{"formula": "C54 TiSi2", "sg": "Fddd", "xc": "r²SCAN, for the best-conducting or the mean polarisation", "remark": "above a zero of ε1 at 1.10 eV that is too damped to count", "lowest plasmon resonance energy (max-conductivity or avg. polarization) [eV]": 19.40}
{"formula": "AgNi5Te8", "sg": "F-43m", "xc": "r²SCAN", "Te 5p PDOS per atom integrated over occupied states": 4.3, "occupied Te 5p band center relative to the Fermi level [eV]": -3.72}
{"formula": "ordered SnS0.25Se0.75", "sg": "R-3m", "case": "on the lattice of Pb4SSe3", "xc": "HSE06", "calculated energy band gap [eV]": 0.0, "lab value": "unstrained SnS0.25Se0.75 (alloy, Pnma): band gap = 0.94 eV (300 K)"}
{"formula": "Ba3Zn7O10", "sg": "Pmmm", "xc": "r²SCAN", "compression modulus [GPa]": 131}
{"formula": "ScMg2Rh5P2", "sg": "P4/mbm", "xc": "r²SCAN", "Rh–P nearest-neighbor distance [angstrom]": 2.30, "Mg–P nearest-neighbor distance [angstrom]": 2.68, "Sc–Rh nearest-neighbor distance [angstrom]": 2.74}
{"formula": "Nb(AsF6)F4", "sg": "P-1", "xc": "r²SCAN+rVV10 and r²SCAN", "α_e": 16.7, "hole Fröhlich coupling constant": 27.0, "average LO phonon energy [meV]": 44}
{"formula": "Al4AsS3", "sg": "I4/mmm", "case": "+2.4% uniaxial strain along [001]", "xc": "HSEsol", "lowest optical-branch frequency at the BZ center (negative for an imaginary mode) [cm-1]": -77.30}
{"formula": "HfZr2InB", "sg": "P4/mmm", "xc": "r²SCAN", "Hf 5d PDOS per atom integrated over occupied states": 2.9, "occupied Hf 5d band center relative to the Fermi level [eV]": -2.17, "Zr 4d PDOS per atom integrated over occupied states": 2.9, "occupied Zr 4d band center relative to the Fermi level [eV]": -2.08, "In 5s PDOS per atom integrated over occupied states": 1.1, "occupied In 5s band center relative to the Fermi level [eV]": -6.09}